With PBEsol+DMFT at 600 K with a fixed double counting, we obtain for Mn₅Al [Cmmm] a magnetic-ion share of the DMFT DOS at the gap edge where that share is smaller (0 if gapless or if a wide band sets the gap) of 0.00 % and a DMFT lasting moment m averaged over the Mn sites of 3.02 Bohr magnetons. With r2SCAN with HSE06 band edges, we obtain for a vacant O site in low-temperature monoclinic barium bismuth oxide [P2₁/c] (reduced coordinates (0.21, 0.73, 0.46), position 4e) (remark: further charges may be stable) an E(+2/0) - E_VBM of 0.47 eV and an E_CBM - E(+2/0) of 0.23 eV. Calculations on TcOCl2 [C2/m] with r2SCAN+rVV10 yield a V_zz at the Tc nucleus of -21.5 ×10²¹ V/m², an asymmetry parameter η of the Tc EFG tensor of 0.05, a magnitude of the Tc quadrupole coupling constant of 66.9 MHz, a maximum technetium nuclear quadrupole resonance (NQR) frequency of 11.2 MHz, a V_zz at the O nucleus of -0.21 ×10²¹ V/m² and an asymmetry parameter η of the O EFG tensor of 0.40. With PET-OMAD-S (machine-learned potential), we obtain for RbScSe₂ [P3̄m1] a K_0 of 41 GPa. Calculations on SrAu₂Sn₂ [I4/mmm] with r2SCAN meta-GGA yield a Sr 4d partial density of states at the Fermi level per eV per Sr atom of 0.33, an Au 5d partial density of states at the Fermi level per eV per Au atom of 0.087, a Sn 5s partial density of states at the Fermi level per eV per Sn atom of 0.049 and a Sn 5p partial density of states at the Fermi level per eV per Sn atom of 0.39. Calculations on V14N15 [P-6m2] with r2SCAN meta-GGA yield a net magnetization of 0.00 μB per atom. Calculations on KSrUBr₆ [P3̄1c] with r2SCAN+U yield a net magnetization of 0.33 μB per atom. With r2SCAN meta-GGA, we obtain for BaHg₂Tl₂ [P4₂/mnm] a V_zz at the Ba nucleus of 2.79 ×10²¹ V/m², an asymmetry parameter η of the Ba EFG tensor of 0.20, a magnitude of the Ba quadrupole coupling constant of 15.9 MHz, a maximum barium nuclear quadrupole resonance (NQR) frequency of 8.03 MHz and a V_zz at the Tl nucleus of -15.9 ×10²¹ V/m². With r2SCAN+rVV10, we obtain for SrAs2 [Pnma] a reflectance at 450 nm of 36 %, a reflectance at 550 nm of 35 %, a reflectance at 633 nm of 33 % and a reflectance at 650 nm of 33 %. With r2SCAN meta-GGA, we obtain for Y₂Pd₃Sn₅ [Cmc2₁] a computed band-gap energy (incl. SOC) of 0.00 eV. Calculations on CaGaSn₂ [I4/mmm] with r2SCAN meta-GGA yield a free-carrier plasma energy without interband screening of 7.01 eV, a minimum unscreened plasma energy over polarizations of 6.36 eV, a lowest plasmon energy of 13.13 eV, a −ε_1/ε_2 at 633 nm of 0.40, a solar absorptance of an opaque sample of 25 % and a fraction of daylight transmitted by a 10-nm-thick film of 12 %. Calculations on half-Heusler MnPtSn [F4̄3m] with r2SCAN meta-GGA yield a magnetization of 0.77 T and an electron spin polarisation at ε_F of -26 %. When it is measured, the net moment is 1.14 μB/atom. With DFT-LDA, we obtain for KLi₂F₃ [Immm] (under biaxial strain of +1.6% in the (010) plane) a frequency of the lowest Γ-point optical mode (negative values denote imaginary frequencies) of 127.3 cm⁻¹. Calculations on Na₂Sc₂HfSe₆ [C2/m] with r2SCAN+rVV10 yield an avg. Bader vol. (Na) of 9.4 Å3, an avg. Bader vol. (Sc) of 10.6 Å3, an avg. Bader vol. (Hf) of 13.1 Å3 and an avg. Bader vol. (Se) of 35.5 Å3. Calculations on Nb₄Rh₄Sn₃Sb [P4̄3m] (under biaxial strain of +1% in the (111) plane) with r2SCAN meta-GGA yield a N(E) within ~0.4 eV of E_F of 0.888 states/eV per atom, a total energy per atom referenced to zero strain of 3.143 meV atom⁻¹ and an average in-plane normal stress (+ tensile, − compressive) of 2.532 GPa. With r2SCAN meta-GGA, we obtain for CuRuO(AsO4) [P-1] a bulk/shear modulus ratio of 2.43, a longitudinal wave velocity of 5.96 km/s, a S-wave velocity V_S of 3.07 km/s, a mean sound speed of 3.44 km/s, a Debye temperature θ_D of 458 K and a κ_min of 1.3 W/m-K. With r2SCAN meta-GGA, we obtain for melanothallite (Cu₂OCl₂) (temperature: 300 K) a size of cubic forces relative to harmonic forces in per cent for classical thermal motion of 20, a 100 × τ_4ph⁻¹/τ_total⁻¹ for heat-carrying modes of 17 and a percent of lattice heat conduction due to interband phonon tunneling of 5. With r2SCAN meta-GGA, we obtain for Y2CuSe [Cmcm] a real part of the relative permittivity at 633 nm of -4.4 and an imaginary part of the dielectric constant at a wavelength of 633 nm of 7.1. With r2SCAN+rVV10, we obtain for TlUSe2F [P21/m] a formation energy relative to the convex hull of 65 meV atom⁻¹, a cohesive energy of the solid of 4.72 eV/atom, a mass per unit volume of 7.33 g/cm3 and a formation energy with SOC of -1.762 eV/atom. With r2SCAN meta-GGA, we obtain for ZrCuAs₂ [I4/mmm] an electronic density of states at the Fermi level N(E_F) of 0.32 per eV per atom. With r2SCAN meta-GGA, we obtain for tin-119 Mössbauer spectra of SrMgZnSn₂ [P4/nmm] a mean IS (vs. CaSnO₃ or SnO₂) of 2.01 mm/s. With r2SCAN+U+rVV10, we obtain for KV₂Br₆ [C2/m] an electronic density of states at the Fermi level N(E_F) of 0.41 per eV per atom. Calculations on NaLi₂AsF₆ [R3] with r2SCAN meta-GGA yield a computed direct band gap of 5.84 eV. Calculations on the (113̄) double perovskite Sr₂NdBiO₆ surface (outermost layer 3 O, subsurface O, from the bulk band edges) with HSE06 hybrid DFT (remark: 4f levels left out) yield a VBM depth below vacuum of 7.03 eV. With r2SCAN meta-GGA, we obtain for Y₂Ni₃Ga₆ [P6̄2m] an avg. Bader vol. (Y) of 15.6 Å3, an avg. Bader vol. (Ni) of 17.1 Å3 and an avg. Bader vol. (Ga) of 17.4 Å3. Calculations on WZ aluminium arsenide with HSE06+D3 yield a computed direct band gap of 2.63 eV, a mass per unit volume of 3.82 g/cm3 and an energy above the convex hull of competing phases of 7 meV atom⁻¹. When AlAs (zinc blende, F-43m) is measured, the smallest direct gap is 2.9 eV (photoresponse of surface barrier contact). When AlAs (zincblende, F-43m) is measured, the density is 3.76 g/cm³. Calculations on Rb3InBr6 [P21/c] with r2SCAN+rVV10 yield an effective mass of electrons along the crystallographic b axis of 0.70 m_e, an effective mass of electrons at an angle of 13° to the normal of the ab plane of 0.77 m_e and a m_e* (13° from [100]) of 0.92 m_e. With r2SCAN+rVV10, we obtain for Cu₅SeS₂ [I4/mmm] a shortest Cu–S bond length of 2.24 angstrom and a shortest Cu–Se bond length of 2.65 angstrom. Calculations on the (101) Li₃Zn₃Ti₆O₁₆ surface [P2₁] with r2SCAN meta-GGA yield a γ_surf of 1.16 J/m^2. Calculations on 1T-ZrTe2 [P-3m1] (at 600 K) with r2SCAN+rVV10 (remark: metallic, and in good metals electrons carry most of the heat; by PBEsol + spin-orbit coupling, their part is 13 W/(m K) at 300 K; the lattice part leaves out scattering by electrons, so may be too high) yield a lattice thermal conductivity κ_L of 3.1 W/m-K, an isotopically pure κ_ph of 3.1 W/m-K, a phonon thermal conductivity κ_ph in grains of size 100 nm of 2.4 W/m-K, a phonon thermal diffusivity of 2.3 mm²/s, an isochoric heat capacity Cv of 1.33 MJ/(m³ K) and a specific-heat-weighted anharmonic phonon linewidth in percent of frequency of 3.4. With r2SCAN and HSE06, we obtain for Sr₃CoON₂ [P4/mmm] an ε_s of 16.9. Calculations on TiNiSi₃ [Cmmm] with r2SCAN+rVV10 yield a N(E) within ~0.2 eV of E_F of 0.259 states/eV per atom.